We ran r²SCAN on niobium copper aluminum silicide (Nb3CuAl3Si2) [P-62m, #189] (remark: metallic, and in good metals electrons carry most of the heat) and found that its bulk-to-shear modulus ratio is 2.06, its longitudinal wave speed c_L is 6.91 km s⁻¹, its speed of sound (transverse waves) is 3.75 km s⁻¹, its mean sound speed is 4.19 km s⁻¹, its Debye temperature is 508 K and its minimum lattice thermal conductivity κ_min is 1.3 W/m·K.

When WCl6 [R-3] (at 2 GPa) is calculated with rev-vdW-DF2 (remark: without LO-TO splitting), the highest phonon wavenumber at q = 0 (without LO–TO splitting) is 408 cm-1. Measurements on WCl6 (R-3) at ambient pressure find a highest zone-centre phonon of 409 cm⁻¹ (powder, 295 K, FT-Raman).